crystal & symmetry & system & theory & volume [Å³ per atom] & experiment \\
\hline
KAuTe2 & Pmmm & - & HSEsol & 36.0 & - \\
V$_{2}$NaF$_{6}$ & P312, No. 149 & - & PBE+U & 13.9 & - \\
MgKSiP$_{2}$ & C2/m, No. 12 & - & r2SCAN+rVV10 & 22.6 & - \\
NaVO$_{3}$·H$_{2}$O & P1, No. 1 & - & r2SCAN+rVV10 & 10.0 & - \\
SrPd2Au3 & P6/mmm & - & r²SCAN & 20.1 & - \\
Rh$_{2}$CaO$_{4}$ & Pmmn, No. 59 & - & r²SCAN & 12.4 & Rh2CaO4 (Pnma): volume 10.48 Å³/atom (diffraction) \\
ZnTi$_{2}$HfB$_{4}$ & Pmmm, No. 47 & - & r²SCAN & 10.7 & - \\
Re$_{2}$Pb$_{5}$O$_{12}$ & P-1, No. 2 & - & r2SCAN+rVV10 & 17.9 & - \\
Tc (technetium) & Fm-3m, No. 225 & - & SevenNet-l3i5 (machine-learned potential) & 14.6 & Tc (P63/mmc): volume 14.30 Å³/atom (diffraction) \\
Ruddlesden-Popper distrontium titanate & I4/mmm, No. 139 & at a pressure of 4 GPa & rigid-ion Morse (force field) & 13.4 & Sr2TiO4 (I4/mmm) at ambient pressure: volume 13.58 Å³/atom (diffraction) \\
NiPdPtFe & Pmmm, No. 47 & +1% [001] uniaxial strain & GGA-PBE & 13.7 & - \\
PbGe2Br3Cl3 & P3 & - & rev-vdW-DF2 & 28.8 & - \\
HfCu$_{2}$Cs$_{2}$Te$_{4}$ & C222, No. 21 & - & r2SCAN+rVV10 & 32.9 & - \\
Zr$_{2}$MnLi$_{2}$I$_{12}$ & P-31m, No. 162 & - & r2SCAN+rVV10 & 35.7 & - \\
TaK$_{3}$S$_{4}$ & I-43m, No. 217 & - & GGA-PBE & 30.4 & TaK3S4 (Pnma): volume 29.71 Å³/atom (293 K, diffraction) \\
YCsSe$_{2}$ & P6$_{3}$/mmc, No. 194 & - & r2SCAN+rVV10 & 31.9 & - \\